DFT results

r²SCAN+rVV10 predicts that α-calcium silicon nitride has an average volume per atom of 11.9 Å^3/atom. As measured, CaSiN2 (Pbca) has a volume of 12.11 Å³/atom (150 K, diffraction). PBE predicts that titanium monosilicide [Cmmm] has an average volume per atom of 14.6 Å^3/atom. r²SCAN gives Cr5 Na4 O10 [C2/m] an average volume per atom of 10.6 Å^3/atom. r²SCAN gives B1 Be4 P1 [I4_1/amd] an average volume per atom of 9.6 Å^3/atom. r²SCAN gives CsCdBr3 [P63/mmc] an average volume per atom of 35.2 Å^3/atom. Experiment gives CsCdBr3 (P63mc) a volume of 34.87 Å³/atom (293 K, diffraction). r²SCAN gives Li2TbMg4 [I4/mmm] an average volume per atom of 23.2 Å^3/atom. PBEsol gives Ga3 Ni2 Ru1 [P-3m1] an average volume per atom of 12.5 Å^3/atom. PBEsol gives Al1 B1 N2 [P3m1] an average volume per atom of 8.2 Å^3/atom. r²SCAN+rVV10 predicts that LaGaO3 [Imma] has an average volume per atom of 11.7 Å^3/atom. When LaGaO3 (Pnma) is measured, the volume is 11.74 Å³/atom (diffraction). r²SCAN gives H6 Mg2 Ru1 [R-3] an average volume per atom of 8.1 Å^3/atom. r²SCAN gives La4 Li1 O8 Rh1 [Cmmm] an average volume per atom of 14.7 Å^3/atom. PET-MAD-S 1.6 (machine-learned potential) gives rock-salt CaTe [Fm-3m] (at 8 GPa) an average volume per atom of 27.9 Å^3/atom. Measurements on CaTe (Fm-3m) at ambient pressure find a volume of 31.93 Å³/atom (diffraction). r²SCAN predicts that Al1 Au1 Mn2 Ti2 [C2/m] has an average volume per atom of 16.0 Å^3/atom. r²SCAN gives Li1 Mg2 P2 [I4/mmm] an average volume per atom of 19.8 Å^3/atom. r²SCAN predicts that Al2 La1 Os3 [P6/mmm] has an average volume per atom of 17.7 Å^3/atom. r²SCAN predicts that BaNiSn2 [Cmcm] has an average volume per atom of 26.2 Å^3/atom. r²SCAN+rVV10 gives Na2 S4 Si1 Zn1 [Pc] an average volume per atom of 21.4 Å^3/atom. r²SCAN+D4 predicts that MoO3·H2O [P2_1] has an average volume per atom of 10.1 Å^3/atom. PBEsol predicts that LaCu2 [P6/mmm] (+2.4% uniaxial strain along [0001]) has an average volume per atom of 20.0 Å^3/atom. In the lab, unstrained LaCu2 (P6/mmm) shows a volume of 20.81 Å³/atom (diffraction). r²SCAN+D4 gives ordered In0.5Al0.5P0.5As0.5 [Pmm2] (-0.5% biaxial strain in the (001) plane) an average volume per atom of 23.8 Å^3/atom. r²SCAN predicts that Cu1 Pd4 Zn3 [P4/mmm] (no spin) has an average volume per atom of 13.7 Å^3/atom. r²SCAN+rVV10 predicts that O1 P1 Te2 U2 [I4/mmm] has an average volume per atom of 22.3 Å^3/atom. r²SCAN gives Al2 Re1 [I4/mmm] an average volume per atom of 14.3 Å^3/atom. r²SCAN+D4 predicts that (P3N3Br6)(Br2) [P1] has an average volume per atom of 29.7 Å^3/atom.